DFT results

alpha-titanium [No. 194], biaxially strained by -1.6% in the (0001) plane by DFT-r2SCAN => lowest optical phonon at the zone centre (negative if imaginary) 143.3 cm⁻¹, resistivity from phonons at 300 K (in the basal plane) 43.77 μΩ cm, resistivity from phonons at 300 K (along c) 40.58 μΩ cm, electron-phonon coupling constant λ 0.500, electrons' mean free path at 300 K 3.199 nm; vs experiment: unstrained Ti (P63/mmc): electron–phonon coupling constant 0.38 (empirical, from tunnelling, Tc and specific heat); unstrained Ti (hexagonal, P63/mmc): resistivity 48 μΩ cm (single crystal, along c, 298 K); unstrained Ti (α, hexagonal close-packed, P63/mmc): resistivity 45.35 μΩ cm (single crystal, in the basal plane, 298 K)
Mg2H2O3, sheet by DFT-PBEsol => lowest optical phonon at the zone centre (negative if imaginary) 136.2 cm⁻¹
TaVMoP3 [P-6] by DFT-PBEsol => lowest optical phonon at the zone centre (negative if imaginary) 174.4 cm⁻¹, resistivity from phonons at 300 K (in the basal plane) 22.45 μΩ cm, resistivity from phonons at 300 K (along c) 16.59 μΩ cm, electrons' mean free path at 300 K 8.152 nm
hexagonal molybdenum monophosphide by DFT-PBEsol => lowest optical phonon at the zone centre (negative if imaginary) 409.4 cm⁻¹
antifluorite dilithium selenide, under 8 GPa by DFT-PBEsol => lowest optical phonon at the zone centre (negative if imaginary) 377.1 cm⁻¹, mean lattice thermal conductivity at 300 K 29.52 W/(m K), mean lattice thermal conductivity at 300 K with a single isotope of each element 37.07 W/(m K)
trigonal TiRu3Ta2 [No. 164] by MACE-MPA-0 (machine-learned potential) => lowest optical phonon at the zone centre (negative if imaginary) 102.2 cm⁻¹
orthorhombic W2CoNi [No. 47] by DFT-PBEsol => lowest optical phonon at the zone centre (negative if imaginary) 85.32 cm⁻¹, electron-phonon coupling constant λ 0.294, electrons' mean free path at 300 K 9.222 nm
trigonal Al2BAs3 [No. 156], [1-100], [0001] shear strain component = +3.6% by DFT-PBEsol => lowest optical phonon at the zone centre (negative if imaginary) 59.91 cm⁻¹, mean lattice thermal conductivity at 300 K 27.76 W/(m K), lattice thermal conductivity across the c axis at 300 K 29.93 W/(m K), lattice thermal conductivity along the c axis at 300 K 23.42 W/(m K), mean lattice thermal conductivity at 300 K with a single isotope of each element 27.92 W/(m K)
tetragonal InAl2P2As [No. 119] by PET-OMat-S+D3(BJ) (machine-learned potential) => lowest optical phonon at the zone centre (negative if imaginary) 75.43 cm⁻¹, mean lattice thermal conductivity at 300 K 27.66 W/(m K), lattice thermal conductivity across the c axis at 300 K 31.68 W/(m K), mean lattice thermal conductivity at 300 K with a single isotope of each element 27.73 W/(m K)
SrAl2ZrO6 [Imm2] by rigid-ion Morse (force field) => lowest optical phonon at the zone centre (negative if imaginary) -177.5 cm⁻¹
antifluorite dimagnesium stannide by DFT-PBE => lowest optical phonon at the zone centre (negative if imaginary) 184.0 cm⁻¹
rhombohedral cadmium dichloride [No. 166] by PET-MAD-S 1.6+D3(BJ) (machine-learned potential) => lowest optical phonon at the zone centre (negative if imaginary) 132.1 cm⁻¹, mean lattice thermal conductivity at 300 K 2.610 W/(m K), lattice thermal conductivity across the c axis at 300 K 3.402 W/(m K), lattice thermal conductivity along the c axis at 300 K 1.027 W/(m K), mean lattice thermal conductivity at 300 K with a single isotope of each element 2.632 W/(m K)
trigonal MgZn2O3 [No. 156], biaxially strained by -3% in the (0001) plane by DFT-PBEsol => lowest optical phonon at the zone centre (negative if imaginary) 48.84 cm⁻¹
orthorhombic Ba2PdO3 [No. 71] by DFT-PBEsol => lowest optical phonon at the zone centre (negative if imaginary) -82.93 cm⁻¹
zinc-blende ZnS [F-43m], +2.4% biaxial strain in the (001) plane, other dimensions held by DFT (LDA) => lowest optical phonon at the zone centre (negative if imaginary) 270.4 cm⁻¹
L11 PtCu [No. 166], biaxially strained by +2% in the (0001) plane by PET-MAD-S 1.6 (machine-learned potential) => lowest optical phonon at the zone centre (negative if imaginary) 126.1 cm⁻¹
tetragonal BGaAl2N4 [No. 82] by PET-OMat-S (machine-learned potential) => lowest optical phonon at the zone centre (negative if imaginary) 274.6 cm⁻¹, mean lattice thermal conductivity at 300 K 56.16 W/(m K), lattice thermal conductivity across the c axis at 300 K 59.81 W/(m K), lattice thermal conductivity along the c axis at 300 K 48.86 W/(m K), mean lattice thermal conductivity at 300 K with a single isotope of each element 59.46 W/(m K)
cubic LaIn3 [No. 221] by AM05 => lowest optical phonon at the zone centre (negative if imaginary) 71.52 cm⁻¹
tetragonal titanium orthosilicate [No. 119] by DFT-PBEsol => lowest optical phonon at the zone centre (negative if imaginary) 247.2 cm⁻¹, mean electronic relative permittivity 5.022, mean lattice thermal conductivity at 300 K 23.55 W/(m K), lattice thermal conductivity across the c axis at 300 K 23.95 W/(m K), lattice thermal conductivity along the c axis at 300 K 22.73 W/(m K), mean lattice thermal conductivity at 300 K with a single isotope of each element 23.70 W/(m K)
Ba2N [R-3m], +3% biaxial strain in the (0001) plane by optB88-vdW => lowest optical phonon at the zone centre (negative if imaginary) 62.65 cm⁻¹
TaRuRhAl [P4mm] by PET-OMat-S (machine-learned potential) => lowest optical phonon at the zone centre (negative if imaginary) 117.6 cm⁻¹
cubic Laves phase ZrV2, in the ZrMo2 lattice by DFT-r2SCAN => lowest optical phonon at the zone centre (negative if imaginary) -143.0 cm⁻¹
CsCl-type ScRu, biaxially strained by -1% in the (001) plane by DFT-PBEsol => lowest optical phonon at the zone centre (negative if imaginary) 221.7 cm⁻¹
D022 titanium trialuminide, uniaxial [001] strain of +0.8% by DFT-r2SCAN => lowest optical phonon at the zone centre (negative if imaginary) 202.7 cm⁻¹
α-germanium(II) telluride, biaxially strained by +3% in the (11-20) plane by DFT-r2SCAN => lowest optical phonon at the zone centre (negative if imaginary) 101.5 cm⁻¹
tetragonal zirconium oxide sulfide [No. 129], biaxially strained by +1.5% in the (001) plane by DFT-PBE => lowest optical phonon at the zone centre (negative if imaginary) 156.2 cm⁻¹
InBPSb [R3m] by DFT-PBEsol => lowest optical phonon at the zone centre (negative if imaginary) 63.22 cm⁻¹
trigonal yttrium oxide fluoride, under 10 GPa by SevenNet-0 (machine-learned potential) => lowest optical phonon at the zone centre (negative if imaginary) 135.3 cm⁻¹
hexagonal ordered Ta0.5Nb0.5N [No. 187] by DFT-r2SCAN => lowest optical phonon at the zone centre (negative if imaginary) 179.8 cm⁻¹
hexagonal ZrMoNb2N4 [No. 187] by DFT-PBEsol => lowest optical phonon at the zone centre (negative if imaginary) 105.2 cm⁻¹, resistivity from phonons at 300 K (in the basal plane) 36.91 μΩ cm, resistivity from phonons at 300 K (along c) 235.7 μΩ cm, electron-phonon coupling constant λ 0.705, electrons' mean free path at 300 K 3.001 nm
fluorite-type lanthanum dihydride, biaxially strained by -0.5% in the (001) plane by DFT-PBEsol => lowest optical phonon at the zone centre (negative if imaginary) 842.7 cm⁻¹, resistivity from phonons at 300 K (in the basal plane) 15.98 μΩ cm, resistivity from phonons at 300 K (along c) 16.54 μΩ cm, electron-phonon coupling constant λ 0.197, electrons' mean free path at 300 K 10.57 nm; vs experiment: unstrained LaH2 (Fm-3m): resistivity 30 μΩ cm (295 K)
orthorhombic ordered Ba0.5Sr0.5ZrO3 [No. 38] by MACE-MPA-0 (machine-learned potential) => lowest optical phonon at the zone centre (negative if imaginary) 66.13 cm⁻¹